Computed values

According to a learned potential, on a structure that the potential relaxed and DFT didn't, cubic LiNiBe2 (space group Fm-3m) has a volume after relaxation with a machine-learning interatomic potential instead of DFT of 9.28 Å^3/atom, an energy of formation ΔE_f from a machine-learned interatomic potential at the geometry optimized with that potential rather than DFT of -0.086 eV atom⁻¹ and an energy relative to competing phases from a machine-learning potential, on a geometry optimized with the potential but not with DFT of 174 meV per atom.

According to PBE, orthorhombic EuReMnB6 (space group Imm2) has a K_0 of 223 GPa.

At the PBE level, trigonal In2ScN3 (space group P-3m1) shows a wavenumber of the lowest-lying optical phonon at the Brillouin zone centre (negative if imaginary) of 102.0 cm⁻¹.

According to r²SCAN+rVV10, tetragonal LiPt2Zn (space group I4/mmm) has a calculated density of 14.27 g/cm3, a decomposition energy (negative if stable) of 14 meV per atom, an atomization energy per atom of 4.49 eV atom⁻¹ and a density of states at the Fermi energy of 0.27 per eV per atom.

At the PET-OMAD-S (machine-learned potential) level, WNb2 (space group P-3m1) (-0.5% biaxial strain in the (0001) plane) shows a wavenumber of the lowest-lying optical phonon at the Brillouin zone centre (negative if imaginary) of 129.9 cm⁻¹.

At the r²SCAN level, monoclinic ReOCl3 (space group P2/m) shows an E_form of -0.96 eV atom⁻¹.

According to r²SCAN, Na3H(OH)2 (space group Cm) has a K_0 of 32 GPa.

According to r²SCAN, from the Fermi surface, trigonal Sc2Rh3Zn (space group P-3m1) has a directionally averaged Drude plasma energy of 4.56 eV.

According to HSE06, hexagonal In2GaAlO6 (space group P-6m2) has a calculated energy gap of 3.59 eV.

According to PBEsol, tetragonal LaSn2Pb (space group P4/mmm) has a D(E) averaged from about 0.4 eV below to about 0.4 eV above E_F of 0.576 states/eV per atom, a G_VRH of 29.19 GPa, a modulus of elasticity (Hill average) of 75.42 GPa, a maximum phonon frequency at Γ (simulation cell) of 139.8 cm⁻¹, a LaPb3–LaSn3 mixing energy (Pm-3m endmembers as reference) of 7.865 meV per atom and a Poisson's ratio from the Hill-averaged bulk and shear moduli of 0.292.

At the PBEsol level, a freestanding sheet of LuLaTe6 shows a calculated energy gap of 0.00 eV.

According to HSE06, wurtzite MnS has a calculated energy gap of 3.94 eV.

According to rSCAN, Mg3As2 (space group Pn-3m) (remark: doubtful: it includes the strain energy of another functional's geometry) has an E_form of -0.62 eV atom⁻¹. In experiments on Mg3As2 (phase not stated), the formation enthalpy is -371.5 kJ/mol (298 K).

According to r²SCAN, CaSnN2 (space group I41/amd) has an E_form of -0.51 eV atom⁻¹.

According to PBEsol, CsAu (space group Pm-3m) (-3.6% uniaxial strain along [001], other dimensions held) has an average distance from each atom to its closest neighbor of 3.567 angstrom, a d_min(Au–first shell) of 3.567 angstrom and a longest Au bond length in the first coordination shell of 3.567 angstrom.

At the r²SCAN+rVV10 level, monoclinic KB2F7 (space group Cm) shows a total magnetic moment per atom of 0.00 Bohr magnetons per atom.

At the r²SCAN level, tetragonal SrMg2Pd2 (space group I4/mmm) shows a total magnetic moment per atom of 0.00 Bohr magnetons per atom.

At the PBEsol level, rhombohedral MgZnO2 (space group R3m) shows an E_form of -2.09 eV atom⁻¹.

At the PBE level, cubic BaTeO3 (space group P2_13) shows a calculated minimum direct energy gap of 3.94 eV. In the lab, BaTeO3 (P21/m) shows a smallest direct gap of 3.8 eV (powder, diffuse reflectance).

At the PET-OMAD-S (machine-learned potential) level, wurtzite CuI (space group P63mc) shows a G_VRH of 15.49 GPa, a modulus of elasticity (Hill average) of 42.00 GPa, a single-crystal elastic constant C11 of 68.89 GPa, a single-crystal elastic constant C12 of 39.16 GPa, a single-crystal elastic constant C13 of 34.52 GPa and a single-crystal elastic constant C33 of 82.76 GPa.

At the r²SCAN level, Hf3Pd4Sn4 (space group P-43m) shows a calculated density of 9.46 g/cm3, a decomposition energy (negative if stable) of 241 meV per atom, an atomization energy per atom of 4.90 eV atom⁻¹ and a density of states at the Fermi energy of 1.20 per eV per atom.

At the PBEsol level, BaAgSn3 (space group I4mm) shows a calculated density of 7.13 g/cm3 and a density of states at the Fermi energy of 0.26 per eV per atom.

According to r²SCAN, trigonal CaAlTeBr3 (space group P3m1) (temperature: 300, carriers: holes, doping: 19) has a μ_h (AMSET, 300 K, second-best axis) of 45 cm²/Vs, a polar optical phonon (POP) fraction of intrinsic hole scattering at 300 K of 86 %, a hole deformation potential of 2.5 eV and a high-frequency dielectric constant used as input to AMSET of 3.9.

At the PBEsol level, hexagonal Li3IrPd2 (space group P-6m2) shows a total magnetic moment per atom of 0.00 Bohr magnetons per atom.